Computed values

At the r²SCAN+rVV10 with HSE06 band edges level, the Ti_Al defect in wurtzite AlSb (in the growth environment that most promotes this defect) shows a formation energy E_f of the defect with charge +1 for a Fermi level at the top of the valence band of 1.39 eV, a formation energy E_f of the defect with charge 0 for a Fermi level at the top of the valence band of 1.71 eV and a formation energy E_f of the defect with charge -1 for a Fermi level at the top of the valence band of 2.64 eV.
According to DFT-r2SCAN, La2RhIn (Pnma) has a L* (CIELAB colour) of 75, an a* of -1, a colour coordinate b* of 1 and a CIELAB chroma C* of 1.
At the DFT-HSE06 level, chalcopyrite CdGeP2 (I-42d) shows a calculated smallest direct gap of 1.59 eV. In experiments on it, the band gap is 1.72 eV.
At the DFT-r2SCAN level, tetragonal Li5SiSb4(100) (P4/m) shows a surface energy σ of 0.33 J/m^2.
At the DFT-r2SCAN level, monoclinic ZrTiC (C2/m) shows a shear modulus of 68 GPa and an elastic modulus (E) of 173 GPa.
At the DFT-r2SCAN level, orthorhombic Sr3Au9In2 (Immm) shows a R at λ = 450 nm of 60 %, a R at λ = 550 nm of 67 %, a R at λ = 633 nm of 70 % and a R at λ = 650 nm of 70 %.
According to DFT-HSE06, orthorhombic Li5MnI8 (Cmmm) has a calculated band gap of 0.33 eV.
According to DFT-HSE06, tetragonal Y6Pd2LiHg3 (I4mm) has a N(E) within ~0.4 eV of E_F of 0.527 states/eV per atom.
At the DFT-HSE06 level, the Cl_O defect in triclinic Bi7Nb3O18 (P1) (1a site at (0.12, 0.5, 0.43)) (remark: further charges may be stable) shows a trap level E_t − E_v (+1/0) of 2.88 eV and a trap depth E_c − E_t (+1/0) of 0.38 eV.
At the r²SCAN+rVV10 with HSE06 band edges level, Te vacancy in MgCd3Te4 (I-42m) (in the growth that favours it most) shows a formation energy E_f of the defect with charge +2 for a Fermi level at the top of the valence band of 0.09 eV and a formation energy E_f of the defect with charge 0 for a Fermi level at the top of the valence band of 1.91 eV.
According to DFT-r2SCAN, rhombohedral Al3PO7 (R3m) has a volume per atom of 10.1 Å3/atom.
At the Stillinger-Weber (force field) level, orthorhombic Cd3HgTe4 (Pmm2) shows a softest optical mode frequency at q = 0 (negative if unstable) of 46.15 1/cm.